compound	space group	case	functional	volume [Å³ per atom]	measured
CuBe₂AlTe₄	I-42m	-	r2SCAN+rVV10	24.7	-
zinc germanate (Zn₂GeO₄)	Cmmm	-	PBEsol	10.5	Zn2GeO4 (R-3): volume 13.41 Å³/atom (diffraction)
strontium orthosilicate (Sr₂SiO₄)	I4/mmm	-	r2SCAN	12.0	-
CaPt₂Si	Pnma	-	r2SCAN	17.5	-
YMnW₂O₈	P2/c	-	r2SCANh	11.9	-
rocksaline MgMoN₂	-	+1% strain applied along the [11-20] axis	PBEsol	9.6	unstrained MgMoN2 (P63/mmc): volume 9.68 Å³/atom (298 K, diffraction)
BaLa₂Ga₆	P6/mmm	-	r2SCAN	25.4	-
RbTlAg₂Te₂	P-3m1	-	r2SCAN	32.3	-